Computed values

compound & space group & case & functional & remark & result & experiment \\
\hline
Ba$_3$CaS$_4$ & P4/mmm & - & HSE06 & - & volume 30.7 Å³ per atom & - \\
HgZnCdSe$_3$ & Cc & - & Stillinger-Weber (force field) & - & lowest optical phonon at the zone centre (negative if imaginary) 60.31 cm⁻¹ & - \\
RuXeF$_7$ & P2$_1$/c & - & HSE06 & - & calculated band gap 3.59 eV & - \\
Fm-3m Rb2PbCl6(100) on P4/nmm WO3(001) & - & - & r2SCAN+rVV10 with HSE06 band edges & - & valence offset (film less substrate) 0.95 eV; conduction offset (film less substrate) 1.56 eV & - \\
L10 MnPt(110)/cubic CdTe(110) & - & - & r2SCAN+rVV10 & this method failed a lab check: work of separation & work of separation 1.50 J/m² & - \\
Ba2PtZn & Amm2 & - & r2SCAN & - & resistivity at 300 K 57.6 μΩ cm & - \\
zinc-blende BP & F-43m & - & HSE06 & - & calculated least direct gap 4.34 eV & BP (F-43m): smallest direct gap 4.25 eV (film, photo- and electroreflectance) \\
InAl2NP2 & I-4m2 & neutral Al-on-P antisite, 30-atom cell, from the pure elements & PBEsol & - & defect formation energy 3.32 eV & - \\
SrCuGe2 & R-3m & - & MACE-MPA-0 (machine-learned potential) & - & bulk modulus 55 GPa & - \\
TiPt$_8$ & I4/mmm & platinum vacancy (V$_{Pt}$) diffusion, path: the easiest & r2SCAN on a learned potential's paths & - & migration barrier 1.53 eV & - \\
non-crystalline Al-La-Si-O (cation ratio Al:La:Si = 45:44:11) & - & - & HSE06 & a learned potential made the glass & calculated gap with tail states 5.424 eV & - \\
zinc silicate (Zn$_2$SiO$_4$) & I-42d & silicon-on-zinc antisite defect (Si$_{Zn}$) & HSE06 & further charges may be stable & transition level above valence band (+2/+1) 4.50 eV; transition level below conduction band (+2/+1) 0.24 eV; transition level above valence band (+1/0) 4.67 eV; transition level below conduction band (+1/0) 0.06 eV & - \\